Crystal  Symmetry  System  lab value  Theory  Remark  Result
tetragonal TiTaO₄  I4₁md, no. 109  -  -  r²SCAN  -  magnetic moment 0.0 μB/atom
monoclinic BiIn₃Te₆  P2₁/m, no. 11  -  -  r2SCAN+rVV10  -  nearest neighbours (In–Te) 2.79 Å; nearest neighbours (Bi–Te) 3.00 Å
monoclinic Si  P2₁/m, no. 11  -  Si (Fd-3m): volume = 20.02 Å³/atom (300 K, diffraction)  r²SCAN  -  volume 21 Å³/atom
VMoRh6  P4/mmm  -  -  r²SCAN  -  states at the Fermi level per eV per atom of its element (V 3d) 0.85; states at the Fermi level per eV per atom of its element (Mo 4d) 0.57; states at the Fermi level per eV per atom of its element (Rh 4d) 0.53
orthorhombic Ba₂Ni₂Cu  Immm, no. 71  -  -  r²SCAN  -  interband ε2 (3 eV) 12; interband ε2 (5 eV) 4.7
triclinic C₁₀H₁₆N₂O₈Pd  P1, no. 1  -  -  HSE  -  calculated band gap 4.6 eV
MnTiWO6  P-31c  -  -  r2SCAN+U  -  Curie Weiss temperature -21 K
trigonal Mg₂NiO₃  P3̄m1, no. 164  -  -  r2SCAN+U  -  magnetisation 0.42 T
tetragonal Nb₅AlSb₂  I4/mcm, no. 140  V_{Nb}×, site 4b at 0 0.5 0.25, Nb-rich  -  r²SCAN  -  formation energy 1.1 eV
orthorhombic Sc₂CoPdGa₄  Amm2, no. 38  -  -  r²SCAN  -  mean Bader basin volume (Sc) 11.4 Å³; mean Bader basin volume (Co) 16.2 Å³; mean Bader basin volume (Pd) 20.7 Å³; mean Bader basin volume (Ga) 17.3 Å³
wurtzite MgSe  P63mc  C substituting for Se, 1 in 24  -  r²SCAN  -  lattice constant a 4.205 Å; lattice constant c 6.746 Å; mean distance from the doped site to its 4 nearest neighbours 2.284 Å; change in volume per atom -1.792 %
NiPd5Au2  Pbam  -  -  r²SCAN  -  field gradient Vzz (Ni) -2.69 ×10²¹ V/m²; field gradient's asymmetry (Ni) 0.89; quadrupole coupling size (Ni) 10.5 MHz; highest NQR line (Ni) 5.92 MHz
tetragonal La₂Rh₃GaSi₄  P4̄m2, no. 115  -  -  r2SCAN+SOC  -  density of states within about 0.4 eV of the Fermi level 0.527 states/eV per atom
Ta (110)/LiTaO₃ (112̄0)  -  -  -  r2SCAN+rVV10  this method failed a lab check: work of separation  work of separation 2.72 J/m²
hexagonal Hf₃Zr₃RuBi₂  P6̄2m, no. 189  -  -  HSE  -  calculated band gap 0.0 eV
rhombohedral La₂Al₃Ge  R3̄m, no. 166  -  -  r²SCAN  -  electrons per atom (filled shells, Ge 4s) 1.3; band centre from the Fermi level (filled shells, Ge 4s) -8.53 eV; electrons per atom (filled shells, Ge 4p) 2.8; band centre from the Fermi level (filled shells, Ge 4p) -3.06 eV